Formula & Symmetry & System & measured & Functional & Remark & Result \\
\hline
NbPd6Au & P4/mmm & - & - & r2SCAN & - & ε″ (interband, 0.5 eV) 25; ε″ (interband, 0.75 eV) 24; ε″ (interband, 1 eV) 26; ε″ (interband, 1.25 eV) 33; ε″ (interband, 1.5 eV) 45; ε″ (interband, 2 eV) 40 \\
MgCr2O4 & Fd-3m & - & ordered moment = 2.63 μB (for Cr, 4.2 K) & r2SCAN+U & - & maximum on-site magnetic moment 2.44 Bohr magnetons; μ_0M_s 0.00 T; min(E_non-FM) − EFM -26 meV per magnetic atom \\
Li2HfO3 & C2/c & H interstitial defect & - & HSE06 & - & transition level ε(+1/-1) measured from the VBM 4.56 eV; transition level ε(+1/-1) measured down from the CBM 1.46 eV \\
SiGeN2O & P1 & -0.75% biaxial strain in the (001) plane & - & HSE06 & - & lowest zone-centre optic mode frequency (negative when imaginary) 152.5 1/cm \\
NiGeO3 & R-3 & - & - & r2SCAN+U shifted to the HSE06 gap & - & refractive index n (λ → ∞) 1.97; high-frequency relative permittivity 3.88; n(589 nm) 2.00; Δn(λ → ∞) 0.004; birefringence Δn at 589 nm 0.008; νd 41 \\
LaTaO4 & Pbca & +2.4% biaxial strain in the (001) plane & - & PET-OMAD-S (machine-learned potential) & doubtful & energy relative to the unstrained structure 12.26 meV/atom; average in-plane normal stress (+ tensile, − compressive) 5.812 GPa \\
MgMn2O4 & Cc & - & MgMn2O4 (tetragonal spinel, I41/amd): bulk modulus = 155.1 GPa (high-pressure synchrotron powder XRD) & r2SCAN+U & - & modulus of rigidity (G) 64.3 GPa; modulus of elasticity 171 GPa; ν 0.33; density 4.38 g/cm3; bulk modulus B 164 GPa; AU 0.80 \\
Cd4ZnO5 & R3m & at 2 GPa & - & r2SCAN & - & relative volume change -1.749 % \\
Bi3NbO7 & C2221 & - & - & GW (G₀W₀@r2SCAN) & - & theoretical band-gap energy 3.21 eV \\
CoCO3 & R-3c & - & - & MS2 & - & site-resolved spin magnetic moment of Co 2.56 Bohr magnetons \\
ScAsTe & Pnma & - & - & HSE06 & - & theoretical lowest direct band-gap energy E_dir 0.595 eV \\
W2Ga2Al7 & C2/m & - & - & r2SCAN & - & Re(ε) at 633 nm 12; imaginary dielectric function ε2(633 nm) 19 \\
Cu4P3Se4 & P-1 & - & - & r2SCAN & - & ΔEf -0.19 eV/atom \\
Mg2MnSc2S6 & C2/m & - & - & r2SCAN & - & rms vibrational amplitude of Mg in the a direction at 298 K 0.102 Å; rms displacement u_rms of Mg along [010] at T = 298 K 0.106 Å; 298 K rms displacement ⟨u_c²⟩^(1/2) of magnesium atoms 0.094 Å; rms vibrational amplitude of Mn in the a direction at 298 K 0.106 Å; rms displacement u_rms of Mn along [010] at T = 298 K 0.116 Å; 298 K rms displacement ⟨u_c²⟩^(1/2) of manganese atoms 0.110 Å \\
Ba3Ta2O7 & I4/mmm & - & - & r2SCAN & - & average Bader charge of Ba 1.52 e; average Bader charge of Ta 2.59 e; average Bader charge of O -1.39 e \\
Ti3Fe8In & R3m & - & - & r2SCAN & - & average Bader charge of Ti 1.28 e; average Bader charge of Fe -0.48 e; average Bader charge of In 0.03 e \\
CoIn2GeO6 & R3 & - & - & r2SCAN+U & - & B/G ratio 2.38; longitudinal acoustic velocity 6.27 km/s; transverse sound velocity 3.26 km/s; average sound speed v_avg 3.64 km/s; Debye temperature θD 486 K; minimum lattice thermal conductivity 1.4 W m⁻¹ K⁻¹ \\
NaFeMo2O8 & C2/c & - & - & r2SCAN+U & - & electron effective mass along a 2.0 mₑ; electron effective mass along [010] 6.2 mₑ \\
Ba4SrCdN2Bi2 & Cmmm & - & - & PBEsol & - & ΔEf -0.77 eV/atom \\
ErMo6S8 & R-3 & - & - & r2SCAN & - & occupation n_5d per Er atom 1.7; occupation n_4d per Mo atom 5.2; band center ε_4d − EF of occupied Mo states -2.65 eV; occupation n_3p per S atom 4.5; band center ε_3p − EF of occupied S states -3.96 eV \\
amorphous Al62La38 oxide & - & - & - & r2SCAN+rVV10 & a learned potential made the glass & harmonic lattice specific heat CV at 500 K 0.580 J/(g K); harmonic lattice specific heat CV at 600 K 0.604 J/(g K) \\
MnIrGe2 & P21 & - & - & r2SCAN & - & theoretical band gap including spin-orbit coupling 0.00 eV \\
non-crystalline Mo–Au–W (75 at.% Mo, 20 at.% Au and 5 at.% W) & - & - & - & r2SCAN & a learned potential made the glass & density 12.122 g/cm3; average coordination number 12.424; average bond length 2.872 Å; E_form 0.333 eV/atom \\
Rh6Sn5Bi & P-6 & - & - & r2SCAN & - & ρel-ph (T = 300 K, lowest-resistivity direction) 4.56 micro-ohm cm; resistivity anisotropy ρ_max/ρ_min 12.72; Ziman resistivity ρe-ph at T = 77 K (r²SCAN) 2.22 micro-ohm cm; phonon-limited temperature coefficient of resistivity α (r2SCAN, 300 K) 0.351 % per K; electron transport lifetime τtr at room temperature (Drude model, r2SCAN) 19.1 fs; r2SCAN plasma frequency 4.65 eV \\